Calculated properties

* CsCl-type CoTi: rev-vdW-DF2 isotropic modulus of rigidity 59.9 GPa, aggregate Young's modulus 161 GPa, isotropic Poisson ratio ν 0.343, C11 244 GPa, C12 134 GPa, C13 134 GPa; vs expt.: shear modulus 54 GPa, Young's modulus 143 GPa, C11 203 GPa (rectangular parallelepiped resonance), C12 129 GPa (rectangular parallelepiped resonance)